Computed values

Task: estimate the optB88-vdW result for ZrNCl [R-3m] (at 3 GPa).
Answer: volume per atom 17 A^3/atom
Measurements on ZrNCl (R-3m) at ambient pressure find a volume of 17.29 Å³/atom (diffraction).